Computed values

At the HSE06 level, Be4MoO7 (space group P63mc) shows a theoretical smallest direct band-gap energy E_g,dir of 3.23 eV.
According to r²SCAN, Tc2O3F3 (space group R-3) has an E_form of -2.0 eV atom⁻¹.
According to r²SCAN, CdCr2S4 thiospinel has a largest on-site spin moment of 3.072 μ_B. As measured, it has an ordered moment of 3 μB (normal cubic spinel, single crystal, for Cr, 2 K, SQUID magnetometry).
According to r²SCAN, CsPt2S3 (space group R-3m) has a G-modulus of 16 GPa and an E-modulus of 43 GPa.
According to r²SCAN, amorphous Zr51Al28Si21 (remark: a learned potential made the glass) has a material density of 5.178 g/cm³, an average coordination number of 11.693, a bond length averaged over all bonds of 2.998 Å and a formation energy per atom (E_form) of -0.489 eV atom⁻¹.
At the r²SCAN + spin-orbit coupling level, n-type carriers in LaMgB3O7 (space group Cmme) shows a maximum power factor divided by relaxation time at 300 K of 14 ×10¹⁰ W/(m K² s), a maximum power factor divided by relaxation time at 600 K of 14 ×10¹⁰ W/(m K² s) and a maximum power factor divided by relaxation time at 900 K of 12 ×10¹⁰ W/(m K² s).
At the r²SCAN+rVV10 level, Cs2NaInI4 (space group P2/m) shows a cell volume per atom of 46 Å^3/atom.
According to r²SCAN+U, BaNi2Sn2O7 (space group I4/mmm) has a root mean square atomic displacement (Ba, ∥ c, 298 K) of 0.094 Å, a Ba RMS displacement ⊥ c at 298 K of 0.073 Å, a root mean square atomic displacement (Ni, ∥ c, 298 K) of 0.067 Å, a Ni RMS displacement ⊥ c at 298 K of 0.060 Å, a root mean square atomic displacement (Sn, ∥ c, 298 K) of 0.050 Å and a Sn RMS displacement ⊥ c at 298 K of 0.053 Å.
At the HSE06 level, Sn2PbSi (space group P3m1) shows a lowest Γ-point phonon frequency excluding acoustic modes (imaginary reported as negative) of 24.92 cm⁻¹.
At the r²SCAN+rVV10 level, cubic NdTe(100) on top of hexagonal WS2(0001) shows a shortest interatomic distance across the interface of 2.89 Å and an interface dipole Δ of -1.48 eV.
According to r²SCAN, Gd5Ru2O12 (space group C2/m) has a largest local moment of 6.86 μ_B, a μ_0M_s of 0.00 T and an energy of the lowest non-ferromagnetic order relative to the ferromagnetic state of -11 meV per magnetic atom.
At the r²SCAN level, CaMg6ZnO8 (space group P4/mmm) shows a conduction-band effective mass parallel to the ab plane of 0.37 m_e and an electron effective mass along c of 0.34 m_e.
At the LDA level, Nb2TaMo3 (space group P4mm) (remark: doubtful: it includes the strain energy of another functional's geometry) shows an E_form of -0.1 eV atom⁻¹.
According to r²SCAN+rVV10, SmTe3 (space group Cmcm) has a layer-to-layer distance in the crystal of 13.01 Å and a closest interlayer contact distance of 4.32 Å.
At the r²SCAN+rVV10 level, C9H7FN2O (space group P212121) shows a cell volume per atom of 9 Å^3/atom.
According to r²SCAN+rVV10, Bi3Se3S (space group P21/m) has a density of states at the Fermi energy of 0.37 per eV per atom.
At the r²SCAN level, Co4Rh (space group I4/m) shows an unscreened Drude plasma energy of 6.64 eV, a plasmonic FOM (−Re ε/Im ε) at 633 nm of 0.31, a solar energy absorption of an opaque layer of 30 %, a luminous transmittance T_lum for a 10 nm thin film of 18 %, a width of the hyperbolic region of 0.00 eV and an average interband ε₂ between 800 and 2500 nm of 34.
At the r²SCAN level, the (110) surface of orthorhombic CoSe2 (space group Pnnm) (ending in Se over Se and 2 Co) shows a WF of 5.7 eV.
According to GGA-PBEsol, a neutral Al vacancy in CoAl2F9 (space group P-3m1) (36-atom cell) has a near-Fermi-level density of states (DOS, window half-width ≈ 0.4 eV) of 0.486 states/eV per atom, a spin polarization ratio near the Fermi energy of -11.23 %, a total spin magnetic moment of the cell of 13.05 μ_B and a largest on-site spin moment of 3.066 μ_B.
At the diffusion Monte Carlo on cohesion (with LDA's fixed nodes, against r²SCAN) level, NaAlSe2 (space group I4/mcm) shows a DMC correction to E_coh of 0.07 eV atom⁻¹.
At the r²SCAN level, the (100) surface of η-Ti4Cu2O (terminated by half a layer of Ti2O2 over 2 Cu) shows a surface energy of 2.2 J/m2.
At the r²SCAN+rVV10 level, hexagonal AlN(0001)A on top of trigonal SnS2(0001) shows an ideal work of separation (W_sep) of 1.36 J/m2, a shortest interatomic distance across the interface of 1.66 Å and an interface dipole Δ of -0.77 eV.
At the r²SCAN+rVV10 level, ZnFeAuSe3 (space group P21212) shows a net spin moment of 0.0 μB per atom.
According to r²SCAN, CaAuIn2 (space group Cmcm) has a TCR at 300 K of 0.35 % per K, a resistivity ρ at T = 77 K of 3.1 μΩ·cm, a ρ_wire (8 nm, 300 K, best of three axes) of 34 μΩ·cm, a current-weighted MFP at 300 K of 15 nm, a Drude momentum relaxation time at 300 K of 15 fs and an electron thermal conductivity k_e at 300 K (WF law) of 48 W/mK.